{"formula": "tetradymite-type Bi2Te2Se", "sg": "R-3m", "case": "+3% uniaxial strain along [1-100]", "xc": "PET-OMat-S+D3(BJ) (machine-learned potential)", "wavenumber of the lowest-lying optical phonon at the Brillouin zone centre (negative if imaginary) [cm⁻¹]": 39.38}
{"formula": "delafossite PdCoO2", "sg": "R-3m", "case": "+1.6% biaxial strain in the (10-10) plane", "measured": "unstrained PdCoO2 (3R delafossite, R-3m): a = 2.83, c = 17.73 Å (300 K)", "xc": "DFT (r2SCAN)", "a-axis lattice constant [angstrom]": 2.810, "c [angstrom]": 18.04, "crystal density [g/cm3]": 7.860, "mean nearest-neighbour (NN) spacing [angstrom]": 1.928, "minimum first-shell distance around O [angstrom]": 1.894, "distance from O to its farthest first-shell neighbor [angstrom]": 2.030}
{"formula": "SnGe14Si", "sg": "R3m", "case": "neutral Ge vacancy (site 1 of 14), 48-atom cell, from the pure elements", "xc": "PET-OMat-S (machine-learned potential)", "defect formation enthalpy ΔH_f [eV]": 2.6}
{"formula": "Rh2O3(II)-type aluminum oxide", "case": "interstitial aluminum", "xc": "r2SCAN with HSE06 band edges", "remark": "further charges may be stable", "zero-phonon transition energy for hole capture by the q = +2 defect [eV]": 4.77, "Franck–Condon shift for hole capture at charge +2 [eV]": 2.10, "average phonon energy for hole capture in charge state +2 [meV]": 67, "S (Huang–Rhys, lower bound) for h⁺ capture at q = +2": 31.2, "classical NMP hole-capture barrier (initial charge state +2) [eV]": 0.85, "emission maximum assuming radiative hole capture by a center of charge +2 [eV]": 2.67}
{"formula": "G-lanthanum disilicate", "sg": "P21/c", "case": "T/K = 600", "xc": "DFT (r2SCAN)", "lattice thermal conductivity κ_L [W/(m K)]": 1.1, "lattice thermal conductivity without isotope scattering [W/(m K)]": 1.1, "lattice contribution to the thermal conductivity with 100 nm grains [W/(m K)]": 1.0, "lattice contribution to the thermal diffusivity [mm²/s]": 0.43, "volumetric heat capacity at constant volume [MJ/(m³ K)]": 2.57, "heat-capacity-weighted mean anharmonic linewidth relative to frequency (%)": 6.3}
{"formula": "ZnAu2O4", "sg": "I41/amd", "case": "T/K = 600", "xc": "DFT (r2SCAN)", "grain-interior phonon thermal conductivity parallel to a at 100 nm grain size [W/(m K)]": 5.2, "intragrain lattice thermal conductivity along b for a grain size of 100 nm [W/(m K)]": 5.2, "phonon thermal conductivity in the c direction inside one 100 nm grain [W/(m K)]": 0.72}
{"formula": "NiAl2Se4", "sg": "R-3m", "xc": "r2SCAN+rVV10", "net magnetization [μ_B/atom]": 0.0}
{"formula": "GaGeSb", "sg": "P-3m1", "xc": "hybrid DFT (HSE06)", "enthalpy of formation [eV atom⁻¹]": -0.1}
{"formula": "Fe2Co3Si", "sg": "P-3m1", "xc": "DFT (r2SCAN)", "shear modulus [GPa]": 122, "tensile modulus [GPa]": 308}
{"formula": "CaC2O2N2 (calcium cyanate)", "sg": "R3c", "xc": "DFT (r2SCAN)", "specific heat at constant volume at 298 K [kJ/(kg K)]": 0.764}
{"formula": "C17H18N2OS", "sg": "P-1", "xc": "r2SCAN+rVV10", "hull distance [meV per atom]": 147, "atomisation energy per atom [eV atom⁻¹]": 4.94, "crystal density [g/cm3]": 1.32}
{"formula": "Sc4MgRuGa2", "sg": "R-3m", "xc": "DFT (r2SCAN)", "interband imaginary permittivity ε″ at 3 eV": 15, "interband imaginary permittivity ε″ at 5 eV": 8.4}
{"formula": "Li2CrOF5", "sg": "Cm", "xc": "DFT (r2SCAN)", "wavenumber of the lowest-lying optical phonon at the Brillouin zone centre (negative if imaginary) [cm⁻¹]": 107.4}
{"formula": "BaZnP", "sg": "C2/m", "case": "(110) surface, 11.7 Å film", "xc": "HSEsol+SOC", "calculated energy band gap [eV]": 0.6}
{"formula": "VRh7", "sg": "Fm-3m", "xc": "DFT (LDA)", "density of states N(E) averaged over approximately E_F ± 0.2 eV [states/eV per atom]": 0.919}
{"formula": "Sc2CuAg", "sg": "P4/mmm", "xc": "DFT (r2SCAN)", "enthalpy of formation [eV atom⁻¹]": -0.2}